Computed values

Compound & Symmetry & Case & Functional & Average volume per atom [Å³ per atom] & observed \\
\hline
TiNb2Ir5 & Pbam & - & r2SCAN & 15.2 & - \\
SnGe2Se3 & P21/m & - & r2SCAN+rVV10 & 24.5 & - \\
ZrNiSn half-Heusler & - & - & rev-vdW-DF2 & 19.0 & volume = 19.04 Å³/atom (diffraction) \\
monoclinic Pt3Se4Te2 & Cm & P = 4.5 GPa & r2SCAN+D3(BJ) & 20.4 & - \\
monoclinic Li2HfSSe2 & C2/m & - & MACE-MPA-0 (machine-learned potential) & 21.4 & - \\
Mg2Pt3Si & R-3m & - & PBEsol & 15.9 & - \\
orthorhombic TaNi5 intermetallic & Cmmm & - & HSE12s & 11.4 & - \\
Hf4PdAl & I422 & - & r2SCAN & 19.8 & - \\